DFT results

[DFT-r2SCAN] tetragonal Li4Sc3 (I4/mmm, No. 139): C33 = 37.64 GPa, C44 = 22.40 GPa, Poisson's ratio (Hill) = 0.251, longitudinal wave speed cL in a polycrystal = 5.350 km s⁻¹, vt (polycrystal) = 3.085 km s⁻¹, Debye temperature from elastic wave velocities = 366.9 K
[DFT-r2SCAN] tetragonal Al4MnRu3 (I4/mmm, No. 139): plasma frequency ωp = 4.69 eV, Fermi velocity vF (rms) = 6.52 ×10⁵ m/s, bulk resistivity × electron mean free path = 15.0 ×10⁻¹⁶ Ω m², lowest plasma frequency ωp = 4.59 eV, maximum plasma energy ħω_p = 4.89 eV, ρλ product along the best axis = 13.9 ×10⁻¹⁶ Ω m²
[DFT-r2SCAN] orthorhombic AlCaSiZn2 (Imm2, No. 44): spectral reflectance R(λ) at 450 nm = 61 %, spectral reflectance R(λ) at 550 nm = 49 %, spectral reflectance R(λ) at 633 nm = 46 %, spectral reflectance R(λ) at 650 nm = 46 %
[DFT-r2SCAN] tetragonal Al2RhRu (P4/mmm, No. 123): mean interband ε″ (800–2500 nm) = 13
[r²SCAN+U] Sr4MgV3O12 (I4/mmm): Curie-Weiss temperature θCW = -4.9 K
[r²SCAN+rVV10] triclinic C12H22N4 (P-1, No. 2): average Bader volume of C = 7.7 Å³, average Bader volume of H = 6.2 Å³, average Bader volume of N = 13.8 Å³
[r²SCAN+rVV10] orthorhombic Ba2GaS5Y (Cmc2_1, No. 36): electron effective mass mn* (density of states) = 0.47 m₀, conduction-band effective DOS at 300 K = 8.1e+18 cm^-3, energy separation to the next conduction band = 0.30 eV, hole effective mass = 1.4 m₀, valence-band density-of-states effective mass = 1.9 m₀, VB effective density of states at 300 K = 6.4e+19 cm^-3
[DFT-HSE06] monoclinic Br4PbTl2 (C2/m, No. 12): computed bandgap energy = 3.0 eV
[DFT-r2SCAN] cubic Ir2ZnZr (Fm-3m, No. 225): formation energy per atom = -0.7 eV atom⁻¹
[r²SCAN shifted to the HSE06 gap] monoclinic O4PPr (P2_1/c, No. 14) (remark: 4f levels left out): direct absorption onset at α = 1 μm⁻¹ = 7.63 eV, computed offset of the absorption onset above the band gap = 0.20 eV, direct absorption onset at α = 10 μm⁻¹ = 7.89 eV, direct absorption coefficient at 589 nm = 0.00 per μm, ideal solar cell efficiency for a 0.5 μm thick absorber with direct absorption only = 0.0 %
[PET-OMat-S (machine-learned potential)] Sn2GeSi5 (P3m1), +0.8% biaxial strain in the (0001) plane (remark: without LO-TO splitting): highest phonon wavenumber at q = 0 (without LO–TO splitting) = 442 cm^-1
[HSE06 with spin–orbit coupling] ZnS1−xTex (x = 0.875)/Zn0.625Cd0.125Mg0.25Se heterojunction, strained to InP (001): conduction band lineup (Zn0.625Cd0.125Mg0.25Se measured from ZnS0.125Te0.875) = -0.712 eV, valence band lineup (ZnS0.125Te0.875 measured from Zn0.625Cd0.125Mg0.25Se) = 1.034 eV, computed band gap Eg of ZnS0.125Te0.875 = 1.949 eV, computed band gap Eg of Zn0.625Cd0.125Mg0.25Se = 2.271 eV
[r²SCAN+rVV10] Fd-3m TiW(100) [bcc (100)] on P42/mnm TiO2(100) (remark: this method failed a lab check: work of separation): separation work = 2.28 J m⁻²
[DFT-r2SCAN] monoclinic Ag2GeSe4Y (Cm, No. 8): ħω_p (intraband, unscreened) = 3.45 eV, minimum Drude plasma frequency over polarization directions = 1.88 eV, lowest volume plasmon energy Ep = 15.74 eV, solar absorptance of an opaque sample = 64 %, luminous transmittance of a 10 nm thick film = 59 %, width of the hyperbolic frequency range = 0.29 eV
[DFT-r2SCAN] LaPd3PtB (P6/mmm): magnitude of e²qQ/h at the B site = 0.515 MHz, frequency of the uppermost B NQR line = 0.258 MHz
[a dielectric-dependent hybrid with spin–orbit coupling] BaxPb1−xZrO3 (x = 0.5)/SrSnO3 heterojunction, strained to BaSnO3 (001) (remark: this method failed a lab check: barrier for electrons): conduction band lineup (SrSnO3 measured from Ba0.5Pb0.5ZrO3) = -1.479 eV
[r²SCAN+rVV10] monoclinic AgCl6Re (C2/m, No. 12): distance to the convex hull = 27 meV atom⁻¹, cohesive energy per atom = 3.17 eV atom⁻¹, density = 4.34 g/cm³, formation enthalpy with spin-orbit coupling = -0.788 eV atom⁻¹
[DFT-HSE06] rhombohedral O6PtSr3Zn (R-3c, No. 167), Vac_{Zn} (remark: further charges may be stable): (0/−) defect level above the top of the valence band = 0.57 eV, (0/−) defect level below the bottom of the conduction band = 3.83 eV, (−/2−) defect level above the top of the valence band = 1.04 eV, (−/2−) defect level below the bottom of the conduction band = 3.35 eV
[r²SCANh] gamma-Bi2O7Sn2: formation energy per atom = -1.6 eV atom⁻¹
[DFT-r2SCAN] Eu3Co2In15 (P4/mbm): plasma frequency ωp = 2.27 eV, Fermi velocity vF (rms) = 3.43 ×10⁵ m/s, bulk resistivity × electron mean free path = 35.8 ×10⁻¹⁶ Ω m², lowest plasma frequency ωp = 1.79 eV, maximum plasma energy ħω_p = 3.01 eV, ρλ product along the best axis = 21.6 ×10⁻¹⁶ Ω m²
[an estimate of Ce³⁺'s light (PBEsol ΔSCF and a learned potential's force constants, scaled to measurement)] orthorhombic Gd3I3KNO2 (Fmmm, No. 69): estimated Ce³⁺ 5d→4f emission energy = 2.14 eV
[DFT-HSE06] monoclinic BiGeO5Sb (Cc, No. 9): computed bandgap energy = 3.8 eV
[mBEEF] cubic AlFeNiTi (F-43m, No. 216): volume = 12 Å3/atom
[DFT-HSE06] rhombohedral Br6LiNa2Np (R3, No. 146): computed bandgap energy = 3.7 eV
[DFT-r2SCAN] triclinic O10P2Sn5 (P-1, No. 2): vibrational free energy at 50 K = 71 meV atom⁻¹, vibrational free energy at 100 K = 67 meV atom⁻¹, vibrational free energy at 200 K = 54 meV atom⁻¹, vibrational free energy at 298 K = 32 meV atom⁻¹, vibrational free energy at 600 K = -67 meV atom⁻¹, vibrational free energy at 1000 K = -254 meV atom⁻¹
[DFT-r2SCAN] orthorhombic CaPPd3 (Aea2, No. 41): stiffness matrix element C44 = 16.4 GPa, stiffness matrix element C55 = 21.0 GPa, stiffness matrix element C66 = 38.2 GPa
[DFT-r2SCAN] orthorhombic Cu4Lu3Si4 (Immm, No. 71): B0 = 122 GPa
[r²SCAN+rVV10] K4BeP2 (R-3m): B0 = 20 GPa
[DD-RSH-CAM] monoclinic C11H13ClN2O2 (P2_1, No. 4), Vac_{O}, site at 0.41 0.95 0.15, multiplicity 2, Wyckoff letter a: (0/−) defect level above the top of the valence band = 5.37 eV, (0/−) defect level below the bottom of the conduction band = 0.46 eV
[r²SCAN with HSE06 band edges] orthorhombic CaHfS3 (Pnma, No. 62), Hf_{i} (remark: further charges may be stable): zero-phonon line (ZPL) for hole capture at q = +3 = 1.57 eV, relaxation energy for hole capture in charge state +3 = 0.50 eV, mean energy of the phonons coupled to hole capture by a centre of charge +3 = 30 meV, Huang–Rhys factor (lower bound) for hole capture in the +3 charge state = 16.8, classical energy barrier for hole capture by multiphonon emission at charge +3 = 0.57 eV, PL peak position for radiative hole capture by the +3 charge state = 1.07 eV
[DFT-r2SCAN] rhombohedral Cu7Hf16N16Se12 (R3m, No. 160): density = 9.57 g/cm³, cohesive energy per atom = 6.09 eV atom⁻¹, N(EF) = 0.115 per eV per atom
[r²SCAN+rVV10] monoclinic BCs3P2 (C2/c, No. 15): distance to the convex hull = 0.0 meV atom⁻¹, cohesive energy per atom = 3.21 eV atom⁻¹, density = 3.62 g/cm³ [experiment: BCs3P2 (phase not stated): density 3.548 g/cm³ (single crystal, calculated from X-ray cell)]